First-principles data

Within r2SCAN+rVV10, Ba2 Bi3 (P4/mbm, No. 127) is found to have an E_above_hull of 57 meV/atom, a cohesion energy of 3.31 eV/atom, a density of states at the Fermi level of 0.59 per eV per atom, a Sommerfeld constant without mass enhancement of 6.95 mJ/(mol K²), a ρ of 7.80 g/cm³ and an E_form (SOC) of -0.888 eV/atom.
pyrite-type CoTe₂ was studied in DFT (r2SCAN), where its E_above_hull equals 22 meV/atom, its cohesion energy equals 3.23 eV/atom, its density of states at the Fermi level equals 0.27 per eV per atom, its Sommerfeld constant without mass enhancement equals 1.89 mJ/(mol K²), its ρ equals 8.05 g/cm³ and its E_form (SOC) equals -0.137 eV/atom. In the lab, CoTe2 (Pnnm) shows a Sommerfeld coefficient of 12.45 mJ/(mol K²) (below 7 K, from the heat capacity, on a single crystal) and a formation enthalpy of -19.5 kcal/mol (measured at 603-723 K, corrected to 298 K with estimated heat capacity change, emf cell). In the lab, CoTe2 (marcasite, Pnnm) shows a cohesive energy of 3.1 eV per atom (atomization enthalpy at 298 K, emf cell) and a density of 8 g/cm³ (from X-ray cell).
Within DFT (r2SCAN), antiperovskite Nd₃InC is found to have an E_above_hull of 0.0 meV/atom, a density of states at the Fermi level of 0.30 per eV per atom, a Sommerfeld constant without mass enhancement of 3.50 mJ/(mol K²) and a ρ of 6.87 g/cm³.
B1 Bi1 S4 Sn1 (P2₁, No. 4) was studied in r2SCAN+rVV10, where its vib. entropy (50 K) equals 39.2 J/(mol K), its vib. entropy (100 K) equals 91.0 J/(mol K), its vib. entropy (200 K) equals 171.5 J/(mol K), its vib. entropy (298 K) equals 227.5 J/(mol K), its vib. entropy (600 K) equals 338.8 J/(mol K) and its vib. entropy (1000 K) equals 424.9 J/(mol K).